DFT results

crystal, space group, system, method, result, experimental value
Ge(NMe2)Cl3 at 450 °C, -, -, B3LYP-D3(BJ) saddle energies with OrbMol vibrations in transition-state theory and a hole-coating simulation, log₁₀(exposure to coat the hole/(Pa·s)) 4.05; common logarithm of the covered fraction of the less reactive surface -0.06, -
AlPS4, No. 82, -, PBEsol, K_0 24 GPa, -
B1 RbCl, -, -, the Bethe-Salpeter equation (on r2SCAN's bands), lowest singlet exciton binding energy from the Bethe–Salpeter equation 1.156 eV; E(first bright exciton) − E(S_1) 0.000 meV; energy of the first non-dark singlet exciton relative to the lowest singlet 0.000 meV; total oscillator strength of the lowest bright exciton 8.41 per nm³; oscillator strength of the first bright exciton along its strongest polarization direction 8.4 per nm³; energy of the lowest singlet exciton relative to the lowest triplet 162.7 meV, -
Cs2NiRhO6, No. 15, -, r2SCAN+U, average volume per atom 18 A^3/atom, -
Pt, No. 225, -, r2SCAN, average volume per atom 15 A^3/atom, volume = 15.08 Å³/atom (diffraction)
In2Al2Si3O10, No. 43, -, r2SCAN, crystal density 3.11 g/cc; E_compound − E_competing phases 55 meV atom⁻¹; cohesive energy per atom 5.91 eV per atom, -
Li3MnF5, Cmc21, -, PBE, crystal density 2.74 g/cc; E_compound − E_competing phases 33 meV atom⁻¹; cohesive energy per atom 4.33 eV per atom, -
NaNbCl6, P21/c, "sheet, 2 layers", PBE+D3(BJ), cleaving energy 0.2 J/m², -